[MACE-MPA-0 (machine-learned potential)] Al4AuNi2 (R-3m): volume per atom = 16.0 Å^3/atom
[revTPSS] Mg6Mo (Fm-3m): volume per atom = 21.9 Å^3/atom
[DFT (r2SCAN)] InLaCa2Te4 (Cmmm): volume per atom = 35.0 Å^3/atom
[DFT (r2SCAN)] ZnMg2La3 (Cmmm): volume per atom = 29.6 Å^3/atom
[DFT-PBEsol] Ti2Ge (P63/mmc): volume per atom = 15.2 Å^3/atom
[DFT-PBEsol] Zn3PbSe2Te2 (Cm): volume per atom = 28.4 Å^3/atom
[DFT (r2SCAN)] Lu2Si2O7 (P21/c): volume per atom = 12.4 Å^3/atom [lab value: Lu2Si2O7 (C2/m): volume = 12.51 Å³/atom (293 K, diffraction)]
[hybrid DFT (HSE06)] ordered Ga2Te1.5Se1.5 (P1), at 8 GPa: volume per atom = 24.2 Å^3/atom
[DFT (r2SCAN)] PbMgSSe (C2/m): volume per atom = 23.4 Å^3/atom
[PET-OMat-S (machine-learned potential)] Hf7ZrFe2Ni2As4 (Cm): volume per atom = 17.4 Å^3/atom
[hybrid DFT (HSE06)] GaCuSrBa (R3m): volume per atom = 37.3 Å^3/atom
[GFN1-xTB (tight binding)] GeSi2 (Imma), (001) in-plane biaxial strain of -2%: volume per atom = 22.2 Å^3/atom